First-principles data

According to r²SCAN+rVV10, C20H19N in #2 has a mean Bader charge (C) of 0.02 e, a mean Bader charge (H) of 0.04 e and a mean Bader charge (N) of -1.29 e.
At the DFT-r2SCAN level, MgV2O6 in C2/c shows a volume of 13.5 Å³/atom. As measured, MgV2O6 (C2/m) has a volume of 11.28 Å³/atom (diffraction).
At the HSE06+SOC level, holes in Y3In3HfSe8 in R-3m shows a Seebeck coefficient at 600 K (doping 1e+18 per cm³) of 411 μV/K, a Seebeck coefficient at 600 K (doping 1e+19 per cm³) of 224 μV/K and a Seebeck coefficient at 600 K (doping 1e+20 per cm³) of 78 μV/K.
At the DFT-r2SCAN level, AgSrLiGeS4 in #82 shows an electrons per atom (filled shells, Ag 4d) of 9.8, a band centre from the valence band top (filled shells, Ag 4d) of -3.46 eV, an electrons per atom (filled shells, Ge 4s) of 1.2, a band centre from the valence band top (filled shells, Ge 4s) of -10.73 eV, an electrons per atom (filled shells, Ge 4p) of 2.2 and an electrons per atom (filled shells, S 3p) of 4.9.
According to DFT-r2SCAN, UAm2N4 in Pbam has a resistivity times mean free path along worst axis of 55.8 ×10⁻¹⁶ Ω m² and a spin polarisation of current of 100 %.
According to r²SCAN+rVV10, CsSbAsS4 in #2 has a volume of 27.1 Å³/atom.
At the r²SCAN+U level, CoKP3O9 in #188 shows a bulk modulus of 68 GPa.
According to DFT-r2SCAN, AlZr2Si2 in #71 has a shear modulus of 86 GPa and a Young's modulus of 214 GPa.
At the DFT-r2SCAN level, Zn5Ag2 in #12 shows a nearest neighbours (Ag–Zn) of 2.71 Å and a nearest neighbours (Zn–Zn) of 2.72 Å.
According to DFT-r2SCAN, InPdCoSc in #129 (remark: the magnetic order is undecided) has a magnetic moment of 0.00 μB/atom.
According to r²SCAN with HSE06 band edges, Si (110) covered by Er3Si5, with segregated Al (remark: this method failed its lab check; 4f levels left out) has an electron barrier of 0.70 eV and a hole barrier of 0.42 eV.
At the DFT-r2SCAN level, Mn3Rb2Te4 in #72 shows a magnetic moment of 0.00 μB/atom.
At the HSE06 with spin-orbit coupling where it matters, over all directions level, β-NaFeO2-type zinc germanium nitride shows an electron effective mass of 0.23 m_e.
According to DFT-r2SCAN, SnGa4Ag3Ca2 in #115 has an interband ε2 (0.5 eV) of 77, an interband ε2 (0.75 eV) of 53, an interband ε2 (1 eV) of 24, an interband ε2 (1.25 eV) of 14, an interband ε2 (1.5 eV) of 12 and an interband ε2 (2 eV) of 16.
According to DFT-r2SCAN, the (110) surface of CaAu5Zn in I-4m2 (ending in half a plane of Au over CaAu2) has a work function of 4.28 eV.
At the r²SCAN, for the best-conducting or the mean polarisation level, LaC in #139 (remark: above a zero of ε1 at 3.33 eV that is too damped to count) shows an energy of the lowest plasmon for the best-conducting or the mean polarisation of 11.59 eV.
According to DFT-r2SCAN, Ni15MnV4 in #123 has a magnetisation of 0.40 T and a spin polarisation at Fermi level of 85 %.
According to DFT-r2SCAN, KDyC2O6 in #15 has an elastic constant (C46) of 4.9 GPa.
According to r²SCAN+rVV10, cadmium diphosphide in #33 has a bulk modulus of 65 GPa.
According to DFT-r2SCAN, IrCo5Hf6 in #71 has a volume of 16.2 Å³/atom.
At the DFT-r2SCAN level, Fe2Mn10Y in #20 shows a formation energy of 0.03 eV/atom.
According to r²SCAN+rVV10, Ba2CaAl2As4 in C2/m has a field gradient Vzz (Ba) of -2.99 ×10²¹ V/m², a field gradient's asymmetry (Ba) of 0.05, a quadrupole coupling size (Ba) of 17.1 MHz, a highest NQR line (Ba) of 8.54 MHz, a field gradient Vzz (Ca) of 3.81 ×10²¹ V/m² and a field gradient's asymmetry (Ca) of 0.03.
According to DFT-PBEsol, ordered Cd0.5Zn0.5S0.5Se0.5 in #25 (+2.4% (001) biaxial strain, out-of-plane dimension fixed) has a calculated band gap of 0.79 eV. In experiments on Cd0.5Zn0.5S0.5Se0.5 (wurtzite, P63mc), the band gap is 2.43 eV (film, 300 K, optical transmission).
At the r²SCAN+rVV10 level, Ag3MgBa2Sb4 in #115 shows a quadrupole coupling size (Mg) of 1.12 MHz and a highest NQR line (Mg) of 0.337 MHz.
At the r²SCAN+rVV10 level, Al2GaAs3 in #36 shows a magnetic moment of 0.00 μB/atom.
At the DFT-r2SCAN level, PtRuMg4Si2 in #187 shows a colour CIELAB (L*) of 75, a colour CIELAB (a*) of -1, a colour CIELAB (b*) of 2 and a colour CIELAB (C*) of 2.
At the DFT-r2SCAN level, the (11-20) surface of MoW2Ta2 in #166 (film 9.0 angstroms in thickness) shows a density of states within about 0.2 eV of the Fermi level of 0.681 states/eV per atom.
According to r²SCAN+rVV10, C15H6F3NO6S in #2 has a field gradient Vzz (N) of -7.73 ×10²¹ V/m², a field gradient's asymmetry (N) of 0.20, a quadrupole coupling size (N) of 3.82 MHz, a highest NQR line (N) of 3.06 MHz, a field gradient Vzz (S) of 7.33 ×10²¹ V/m² and a field gradient's asymmetry (S) of 0.50.
At the DFT-r2SCAN level, GaZnBa2 in #11 shows a states at the Fermi level of 0.71 per eV per atom.
According to derived from AMSET without the carriers' screening of phonons (r²SCAN's bands fitted to HSE06's, with spin-orbit coupling), and from the phonons' Boltzmann equation (r²SCAN), Zn2CdSb3 in #14 (temperature: 300) has a peak figure of merit with holes at 600 K for the lattice scaled from 300 K of 1.22.
At the HSE06+D3 level, ordered GaTe0.25S0.75 in #6 shows a lattice constant a of 6.414 Å, a lattice constant b of 3.726 Å, a lattice constant c of 8.463 Å, a density of 4.263 g/cm³, a mean distance to the nearest neighbour of 2.379 Å and a β of the conventional cell of 104.5 °.
According to r²SCAN+rVV10 shifted to the HSE06 gap, CdRbSbBr6 in #149 has an onset of direct absorption at 1 per μm of 3.69 eV, a calculated onset above band gap of 0.00 eV, an onset of direct absorption at 10 per μm of 3.85 eV, a direct absorption at 589 nm of 0.00 per μm and an efficiency of an ideal solar cell 0.5 μm thick by direct absorption of 0.6 %.